Simulation summary

formula	space group	system	functional	cell volume per atom [Å^3/atom]	measured
Ba<sub>2</sub>NbVO<sub>6</sub>	I4/mmm, no. 139	-	r2SCAN+U	13	-
CdBeS<sub>2</sub>	Pmc2<sub>1</sub>, no. 26	-	DFT (r2SCAN)	19	-
Cu2InGaSe4	I-4	-	DFT (r2SCAN)	23	-
Ba<sub>6</sub>Sr<sub>5</sub>	Immm, no. 71	-	DFT (r2SCAN)	63	-
HgBe<sub>3</sub>S<sub>2</sub>Se<sub>2</sub>	Pmm2, no. 25	under biaxial strain of -1.6% in the (001) plane	DFT (LDA)	17	-
Ca<sub>2</sub>Ni<sub>3</sub>Sn<sub>5</sub>	Ibam, no. 72	-	DFT (r2SCAN)	21	-
ErCoC	P4<sub>2</sub>/mmc, no. 131	-	DFT (r2SCAN)	15	-
Ba<sub>5</sub>Ti<sub>4</sub>Ge(BO<sub>3</sub>)<sub>10</sub>	R-3, no. 148	-	r2SCAN+rVV10	12	-
KAsO<sub>2</sub>	Pbcm, no. 57	-	DFT (r2SCAN)	18	volume 18.03 Å³/atom (diffraction)
Sr<sub>3</sub>Ce<sub>2</sub>UN<sub>6</sub>	C2/m, no. 12	-	DFT (r2SCAN)	17	-
Sr<sub>2</sub>Mg<sub>2</sub>Pd<sub>2</sub>SnGe<sub>3</sub>	C2, no. 5	-	HISS	22	-
Ge8SnSi	Cm	-	PET-MAD-S 1.6 (machine-learned potential)	24	-